Simulation summary

* monoclinic LiCuCo₃O₈ [C2/m]: r2SCAN+U Fermi-level density of states 0.07 per eV per atom, bare Sommerfeld coefficient 2.2 mJ/(mol K²), mass density 4.71 g/cc
* Mn2Fe2Ni3 [Imm2]: PBEsol+DMFT Sommerfeld coefficient γ 58.681 mJ/(mol K²)
* tetragonal SrCu₂S₄ [I4₁/a]: PBEsol+DMFT Sommerfeld coefficient γ 4.662 mJ/(mol K²)
* monoclinic FeCo [C2/m]: r2SCAN distance to the convex hull 71 meV/atom, atomization energy per atom 4.84 eV atom⁻¹, Fermi-level density of states 0.49 per eV per atom, bare Sommerfeld coefficient 2.32 mJ/(mol K²), mass density 8.38 g/cc [lab value: FeCo (wairauite, Pm-3m): density 8.2 g/cm³]
* cubic Laves phase YCo₂: r2SCAN distance to the convex hull 51 meV/atom, atomization energy per atom 4.61 eV atom⁻¹, Fermi-level density of states 1.05 per eV per atom, bare Sommerfeld coefficient 7.44 mJ/(mol K²), mass density 7.44 g/cc [lab value: Sommerfeld coefficient 36.3 mJ/(mol K²)]
* orthorhombic Ca₆Rh₂In [Immm]: r2SCAN distance to the convex hull 9 meV/atom, atomization energy per atom 3.26 eV atom⁻¹, Fermi-level density of states 0.30 per eV per atom, bare Sommerfeld coefficient 6.39 mJ/(mol K²), mass density 3.68 g/cc
* rhombohedral AuNiO₂ [R3̄m]: PBEsol+DMFT Sommerfeld coefficient γ 28.224 mJ/(mol K²)
* monoclinic Mg₃Pd₆Al [P2₁/m]: r2SCAN distance to the convex hull 58 meV/atom, atomization energy per atom 4.03 eV atom⁻¹, Fermi-level density of states 0.30 per eV per atom, bare Sommerfeld coefficient 7.2 mJ/(mol K²), mass density 8.08 g/cc
* monoclinic Pt₃CrTe₈ [C2/m]: r2SCAN+rVV10 distance to the convex hull 2 meV/atom, atomization energy per atom 3.93 eV atom⁻¹, Fermi-level density of states 0.18 per eV per atom, bare Sommerfeld coefficient 5.0 mJ/(mol K²), mass density 8.99 g/cc, SOC-corrected formation energy -0.396 eV atom⁻¹
* SrAg2IrBr8 [P2/m]: r2SCAN+rVV10 distance to the convex hull 31 meV/atom, atomization energy per atom 3.17 eV atom⁻¹, Fermi-level density of states 0.59 per eV per atom, bare Sommerfeld coefficient 16.7 mJ/(mol K²), mass density 5.61 g/cc, SOC-corrected formation energy -0.858 eV atom⁻¹
* triclinic CsIn₂Te₄ [P1̄]: r2SCAN+rVV10, harmonic, at constant volume harmonic heat capacity CV at 298 K (r2SCAN) 170.8 J/(mol K)
* Na5Mn2AlF12 [P21/c]: a learned potential, harmonic, at constant volume, on a structure that the potential relaxed and DFT didn't harmonic phonon heat capacity at 298 K calculated with a machine-learned potential 428 J/(mol K)
* CaNiRh2C [P4/mmm]: r2SCAN distance to the convex hull 40 meV/atom, atomization energy per atom 5.27 eV atom⁻¹, Fermi-level density of states 0.13 per eV per atom, bare Sommerfeld coefficient 1.55 mJ/(mol K²), mass density 7.86 g/cc
* tetragonal Y₂Ru [I4/mcm]: r2SCAN distance to the convex hull 30 meV/atom, atomization energy per atom 5.14 eV atom⁻¹, Fermi-level density of states 0.62 per eV per atom, bare Sommerfeld coefficient 4.38 mJ/(mol K²), mass density 6.32 g/cc
* triclinic La₆IrNi [P1̄]: PBEsol+DMFT Sommerfeld coefficient γ 23.496 mJ/(mol K²)
* tetragonal Ca₂Pt₄CuGe₃ [P4̄m2]: r2SCAN distance to the convex hull 4 meV/atom, atomization energy per atom 5.03 eV atom⁻¹, Fermi-level density of states 0.53 per eV per atom, bare Sommerfeld coefficient 12.6 mJ/(mol K²), mass density 10.38 g/cc, SOC-corrected formation energy -0.764 eV atom⁻¹
* rhombohedral Co₂Se₃ [R3̄]: PBEsol+DMFT Sommerfeld coefficient γ 13.445 mJ/(mol K²)
* orthorhombic Ca₃AlP₃ [Pnma]: r2SCAN heat capacity at constant volume (50 K) 28.0 J/(mol K), heat capacity at constant volume (100 K) 85.4 J/(mol K), heat capacity at constant volume (200 K) 140.0 J/(mol K), heat capacity at constant volume (298 K) 157.5 J/(mol K), heat capacity at constant volume (600 K) 170.1 J/(mol K), heat capacity at constant volume (1000 K) 172.9 J/(mol K)
* Y6MnAl2 [P-62m]: r2SCAN distance to the convex hull 38 meV/atom, atomization energy per atom 4.11 eV atom⁻¹, Fermi-level density of states 0.59 per eV per atom, bare Sommerfeld coefficient 12.51 mJ/(mol K²), mass density 4.29 g/cc
* rhombohedral HfTa₃O₆ [R3̄]: r2SCAN, quasi-harmonic to first order, at constant pressure, with the electrons' part, if any heat capacity at constant pressure at room temperature (r2SCAN) 195 J/(mol K)
* cubic C [Fd3̄m]: r2SCAN 300 K volume 5.71 Å3/atom, density ρ at room temperature 3.49 g/cc, static bulk modulus 451 GPa, bulk modulus of elasticity at 0 K 436 GPa, bulk modulus of elasticity at room temperature 436 GPa, Cp at room temperature 6.1 J/(mol K) [lab value: volume 5.67 Å³/atom (303 K, diffraction), density 3.5 g/cm³ (diamond (bort)), bulk modulus 443 GPa (diamond, 298 K), heat capacity 6.1 J/(mol K) (298.15 K, evaluated table of thermochemical data)]
* orthorhombic HfZr₂In₃ [Cmmm]: r2SCAN distance to the convex hull 0.0 meV/atom, atomization energy per atom 4.53 eV atom⁻¹, Fermi-level density of states 0.57 per eV per atom, bare Sommerfeld coefficient 8.10 mJ/(mol K²), mass density 8.98 g/cc, SOC-corrected formation energy -0.382 eV atom⁻¹
* Mg2Ti2Zr [I4/mmm]: PBEsol+DMFT Sommerfeld coefficient γ 12.850 mJ/(mol K²)
* HfMnAl2 [P4/mmm]: r2SCAN distance to the convex hull 83 meV/atom, atomization energy per atom 4.56 eV atom⁻¹, Fermi-level density of states 0.37 per eV per atom, bare Sommerfeld coefficient 3.48 mJ/(mol K²), mass density 7.17 g/cc, SOC-corrected formation energy -0.365 eV atom⁻¹